Crystal	Space group	System	Theory	Remark	Result	experiment
PbSiC2	P6_3mc	-	DFT-PBE	-	calculated smallest direct gap 0.587 eV	-
FeIrSi	P-62m	-	DFT (r2SCAN)	-	density 11.37 g/cm³; cohesive energy 5.91 eV/atom; states at Fermi level 0.40 per eV per atom	-
LaCuSb2	P4/nmm	-	DFT (r2SCAN)	-	density 7.37 g/cm³; energy above competing phases -12 meV/atom; cohesive energy 4.06 eV/atom; states at Fermi level 0.37 per eV per atom	-
W2CoNi	Pmmm	-	SevenNet-0 (machine-learned potential)	-	formation energy -0.01 eV per atom	-
InPS4	Cmcm	-	hybrid DFT (HSE06)	-	calculated band gap 2.27 eV	InPS4 (I-4): band gap 3.44 eV
Li2V2O5	C2/m	-	DFT (r2SCAN)	-	volume 9.4 Å³ per atom	-
Na3BiO4	P2/c	-	hybrid DFT (HSE06)	-	calculated band gap 2.62 eV	band gap 2.61 eV (monoclinic, powder)
Li7O2N	P63/mmc	-	hybrid DFT (HSE06)	-	calculated band gap 3.77 eV	-
ZnBe2N2	Amm2	-	HSE06, on the structure from HSE06, of the electrons alone	-	refractive index in HSE06 2.187; birefringence in HSE06 0.102	-
Li2OsO5(10-11) surface	R32	-	r2SCAN+rVV10	-	surface semilocal ionisation energy 6.86 eV; surface semilocal electron affinity 4.66 eV	-
NaZnP	P4/nmm	-	G0W0 from r2SCAN	-	least direct gap by G0W0 from r2SCAN 1.98 eV; excess of the least direct gap over the band gap by G0W0 from r2SCAN 0.00 eV	-
cristobalite-type BAsO4	-	at 2.5 gigapascals	DFT-PBEsol	-	volume 11.0 Å³ per atom	BAsO4 (I-4) at ambient pressure: volume 11.26 Å³/atom (diffraction)
YGe2SbSe6	R3	-	rev-vdW-DF2	-	density 5.06 g/cm³; energy above competing phases 27 meV/atom	-
gamma-GaSe	R3m	P-for-Se substitution (P_Se) (site 2 of 2), on 1 of 14 sublattice sites	PET-OMAD-S+D3(BJ) (machine-learned potential)	-	substitution energy 1.09 eV	-
ScAgSn	F-43m	-	DFT-PBEsol	-	density of states within about 0.2 eV of the Fermi level 0.147 states/eV per atom	-
gamma′-V2O5	Pnma	-	DFT (r2SCAN)	-	net magnetic moment 0.00 μB per atom	-
Li3UO4	I4/mmm	-	DFT (r2SCAN)	-	formation energy -2.81 eV per atom	-
hcp Os	-	-	DFT-PBEsol	-	density of states within about 0.2 eV of the Fermi level 0.588 states/eV per atom; mean Fermi velocity 8.015 10⁵ m/s; Drude plasma energy (mean over directions) 8.566 eV; Drude plasma energy (in the basal plane) 8.051 eV; Drude plasma energy (along c) 9.514 eV; resistivity times mean free path, ρλ (mean over directions) 5.524 10⁻¹⁶ Ω m²	-
La3InC	Pm-3m	(100) surface	the study of a molecule's splitting in DFT (r2SCAN, on a path from the gas that only a learned potential relaxed)	on the La2C side of (100)	barrier to splitting gaseous H2 in r2SCAN 0.00 eV	-
PtAlCu2	I-4m2	-	MACE-MPA-0 (machine-learned potential)	without LO-TO splitting	highest zone-center phonon frequency 261 cm⁻¹	-
Zr2Ir	I4/mcm	wavelength: 633, thickness: 10	r2SCAN, from the optical spectrum	-	plasma energy of the free electrons 3.78 eV	-
RbLiSnO2	C2/m	-	hybrid DFT (HSE06)	-	calculated band gap 2.88 eV	-
RbCl	Pm-3m	-	r2SCAN+rVV10	-	density 3.42 g/cm³; energy above competing phases -357 meV/atom; cohesive energy 3.35 eV/atom	RbCl (Fm-3m): cohesive energy 3.35 eV per atom (from formation heats); RbCl (cubic, Fm-3m): density 2.76 g/cm³ (298 K)
ScOs4Al8	I4/mmm	-	DFT (r2SCAN)	-	formation energy -0.58 eV per atom	-